First-principles data

compound, symmetry, functional, result, experiment
ScYAl2N4, P2/m, PET-OMAD-S (machine-learned potential), lowest optical phonon at the zone centre (negative if imaginary) 114.6 cm⁻¹; mean linear thermal expansion coefficient at 300 K 10.80 10⁻⁶/K; mean Grüneisen parameter at 300 K 2.172; heat capacity at constant pressure at 300 K 153.44 J/(mol K); entropy at 298.15 K 128.72 J/(mol K), -
cubic ordered Mg₀.₇₅Hg₀.₂₅Te, No. 215, DFT (r2SCAN), lowest optical phonon at the zone centre (negative if imaginary) 33.18 cm⁻¹; mean linear thermal expansion coefficient at 300 K 5.766 10⁻⁶/K; mean Grüneisen parameter at 300 K 0.575; heat capacity at constant pressure at 300 K 47.58 J/(mol K); entropy at 298.15 K 83.44 J/(mol K), -
rhombohedral Sc₂Te₃, No. 167, PET-OMAD-S (machine-learned potential), lowest optical phonon at the zone centre (negative if imaginary) 53.37 cm⁻¹; mean linear thermal expansion coefficient at 300 K 11.65 10⁻⁶/K; mean Grüneisen parameter at 300 K 1.191; heat capacity at constant pressure at 300 K 121.45 J/(mol K); entropy at 298.15 K 205.05 J/(mol K), -
Ti2VCN2, I4/mmm, PET-OMAD-S (machine-learned potential), lowest optical phonon at the zone centre (negative if imaginary) 220.1 cm⁻¹; mean linear thermal expansion coefficient at 300 K 5.375 10⁻⁶/K; mean Grüneisen parameter at 300 K 1.366; heat capacity at constant pressure at 300 K 107.64 J/(mol K); entropy at 298.15 K 90.24 J/(mol K), -
cubic ordered Mg₀.₅Zn₀.₅Ag, No. 225, DFT (PBEsol), lowest optical phonon at the zone centre (negative if imaginary) 99.83 cm⁻¹; mean linear thermal expansion coefficient at 300 K 21.73 10⁻⁶/K; mean Grüneisen parameter at 300 K 2.437; heat capacity at constant pressure at 300 K 50.40 J/(mol K); entropy at 298.15 K 80.74 J/(mol K), -
tetragonal Mo₂WAl, No. 123, DFT (r2SCAN), lowest optical phonon at the zone centre (negative if imaginary) 142.5 cm⁻¹; mean linear thermal expansion coefficient at 300 K 6.359 10⁻⁶/K; mean Grüneisen parameter at 300 K 1.778; heat capacity at constant pressure at 300 K 95.24 J/(mol K); entropy at 298.15 K 124.00 J/(mol K), -
orthorhombic CaPdO₃, No. 63, DFT (r2SCAN), lowest optical phonon at the zone centre (negative if imaginary) 136.2 cm⁻¹; mean linear thermal expansion coefficient at 300 K 7.792 10⁻⁶/K; mean Grüneisen parameter at 300 K 1.343; heat capacity at constant pressure at 300 K 95.65 J/(mol K); entropy at 298.15 K 84.60 J/(mol K), -
MgGeN2, P3m1, DFT (r2SCAN), lowest optical phonon at the zone centre (negative if imaginary) 164.6 cm⁻¹; mean linear thermal expansion coefficient at 300 K 4.938 10⁻⁶/K; thermal expansion coefficient across the c axis at 300 K 5.497 10⁻⁶/K; thermal expansion coefficient along the c axis at 300 K 3.819 10⁻⁶/K; mean Grüneisen parameter at 300 K 0.899; heat capacity at constant pressure at 300 K 69.36 J/(mol K), -
chalcopyrite BeSnAs₂, No. 122, DFT (r2SCAN), lowest optical phonon at the zone centre (negative if imaginary) 83.73 cm⁻¹; mean linear thermal expansion coefficient at 300 K 5.830 10⁻⁶/K; mean Grüneisen parameter at 300 K 0.734; heat capacity at constant pressure at 300 K 87.52 J/(mol K); entropy at 298.15 K 115.52 J/(mol K), -
cubic BaSrSn, No. 216, PET-OMAD-S (machine-learned potential), lowest optical phonon at the zone centre (negative if imaginary) 96.09 cm⁻¹; mean linear thermal expansion coefficient at 300 K 20.41 10⁻⁶/K; mean Grüneisen parameter at 300 K 1.426; heat capacity at constant pressure at 300 K 75.84 J/(mol K); entropy at 298.15 K 154.71 J/(mol K), -
cubic RhRuAl₂, No. 225, PET-OMAD-S (machine-learned potential), lowest optical phonon at the zone centre (negative if imaginary) 210.7 cm⁻¹; mean linear thermal expansion coefficient at 300 K 8.566 10⁻⁶/K; mean Grüneisen parameter at 300 K 1.806; heat capacity at constant pressure at 300 K 89.72 J/(mol K); entropy at 298.15 K 97.72 J/(mol K), -
CaWO4, I41/amd, DFT (r2SCAN), lowest optical phonon at the zone centre (negative if imaginary) 69.89 cm⁻¹; mean linear thermal expansion coefficient at 300 K 7.061 10⁻⁶/K; mean Grüneisen parameter at 300 K 0.826; heat capacity at constant pressure at 300 K 114.66 J/(mol K); entropy at 298.15 K 139.08 J/(mol K), "CaWO4 (I41/a): heat capacity 114.1 J/(mol K) (single crystal, 298.15 K, adiabatic calorimetry); CaWO4 (scheelite, I41/a): linear thermal expansion coefficient 14.1 10⁻⁶/K (polycrystal, 298 to 1123 K, dilatometry), standard entropy 126.4 J/(mol K) (298.15 K); CaWO4 (tetragonal, I41/a): Grüneisen parameter 1.177 (293 K, Hill average of single-crystal elastic constants)"
MgZrGa2, P4/mmm, DFT (PBEsol), lowest optical phonon at the zone centre (negative if imaginary) 130.7 cm⁻¹; mean linear thermal expansion coefficient at 300 K 12.82 10⁻⁶/K; thermal expansion coefficient across the c axis at 300 K 15.59 10⁻⁶/K; thermal expansion coefficient along the c axis at 300 K 7.263 10⁻⁶/K; mean Grüneisen parameter at 300 K 1.605; heat capacity at constant pressure at 300 K 95.96 J/(mol K), -
half-Heusler HfIrBi, -, DFT (PBEsol), lowest optical phonon at the zone centre (negative if imaginary) 139.4 cm⁻¹; mean linear thermal expansion coefficient at 300 K 7.066 10⁻⁶/K; mean Grüneisen parameter at 300 K 1.742; heat capacity at constant pressure at 300 K 73.23 J/(mol K); entropy at 298.15 K 117.93 J/(mol K), -
half-Heusler ScNiBi, -, DFT (PBEsol), lowest optical phonon at the zone centre (negative if imaginary) 180.8 cm⁻¹; mean linear thermal expansion coefficient at 300 K 10.89 10⁻⁶/K; mean Grüneisen parameter at 300 K 1.648; heat capacity at constant pressure at 300 K 71.85 J/(mol K); entropy at 298.15 K 101.19 J/(mol K), -
cubic Ba₂TiPdO₆, No. 225, DFT (r2SCAN), lowest optical phonon at the zone centre (negative if imaginary) 132.8 cm⁻¹; mean linear thermal expansion coefficient at 300 K 10.94 10⁻⁶/K; mean Grüneisen parameter at 300 K 2.107; heat capacity at constant pressure at 300 K 208.7 J/(mol K); entropy at 298.15 K 216.4 J/(mol K), -
MgBe2Se3, Cc, PET-OMAD-S (machine-learned potential), lowest optical phonon at the zone centre (negative if imaginary) 73.68 cm⁻¹; mean linear thermal expansion coefficient at 300 K 6.802 10⁻⁶/K; mean Grüneisen parameter at 300 K 0.726; heat capacity at constant pressure at 300 K 127.02 J/(mol K); entropy at 298.15 K 154.02 J/(mol K), -
L12 TaAl₃, -, PET-OMAD-S (machine-learned potential), lowest optical phonon at the zone centre (negative if imaginary) 189.8 cm⁻¹; mean linear thermal expansion coefficient at 300 K 12.91 10⁻⁶/K; mean Grüneisen parameter at 300 K 1.956; heat capacity at constant pressure at 300 K 92.32 J/(mol K); entropy at 298.15 K 120.60 J/(mol K), TaAl3 (I4/mmm): linear thermal expansion coefficient 11.7 10⁻⁶/K
rhombohedral RbYO₂, No. 166, DFT (PBEsol), lowest optical phonon at the zone centre (negative if imaginary) 75.71 cm⁻¹; mean linear thermal expansion coefficient at 300 K 12.62 10⁻⁶/K; thermal expansion coefficient across the c axis at 300 K 10.91 10⁻⁶/K; thermal expansion coefficient along the c axis at 300 K 16.02 10⁻⁶/K; mean Grüneisen parameter at 300 K 1.514; heat capacity at constant pressure at 300 K 88.60 J/(mol K), -
ZrIrBi, F-43m, DFT (PBEsol), lowest optical phonon at the zone centre (negative if imaginary) 150.0 cm⁻¹; mean linear thermal expansion coefficient at 300 K 7.101 10⁻⁶/K; mean Grüneisen parameter at 300 K 1.740; heat capacity at constant pressure at 300 K 72.57 J/(mol K); entropy at 298.15 K 111.15 J/(mol K), -
cubic CaAg₂La, No. 225, DFT (PBEsol), lowest optical phonon at the zone centre (negative if imaginary) 59.24 cm⁻¹; mean linear thermal expansion coefficient at 300 K 15.48 10⁻⁶/K; mean Grüneisen parameter at 300 K 1.502; heat capacity at constant pressure at 300 K 101.88 J/(mol K); entropy at 298.15 K 192.56 J/(mol K), -
hexagonal InScO₃, No. 194, DFT (PBEsol), lowest optical phonon at the zone centre (negative if imaginary) 69.31 cm⁻¹; mean linear thermal expansion coefficient at 300 K 5.804 10⁻⁶/K; thermal expansion coefficient across the c axis at 300 K 4.669 10⁻⁶/K; thermal expansion coefficient along the c axis at 300 K 8.075 10⁻⁶/K; mean Grüneisen parameter at 300 K 1.115; heat capacity at constant pressure at 300 K 98.95 J/(mol K), -
tetragonal ScAgSe₂, No. 113, DFT (r2SCAN), lowest optical phonon at the zone centre (negative if imaginary) 38.97 cm⁻¹; mean linear thermal expansion coefficient at 300 K 15.16 10⁻⁶/K; thermal expansion coefficient across the c axis at 300 K 28.30 10⁻⁶/K; thermal expansion coefficient along the c axis at 300 K -11.12 10⁻⁶/K; mean Grüneisen parameter at 300 K 1.651; heat capacity at constant pressure at 300 K 98.04 J/(mol K), -
trigonal ordered Hg₀.₅Mg₀.₅S, No. 156, PET-OMAD-S (machine-learned potential), lowest optical phonon at the zone centre (negative if imaginary) 41.44 cm⁻¹; mean linear thermal expansion coefficient at 300 K 3.984 10⁻⁶/K; thermal expansion coefficient across the c axis at 300 K 1.892 10⁻⁶/K; thermal expansion coefficient along the c axis at 300 K 8.170 10⁻⁶/K; mean Grüneisen parameter at 300 K 0.429; heat capacity at constant pressure at 300 K 45.68 J/(mol K), -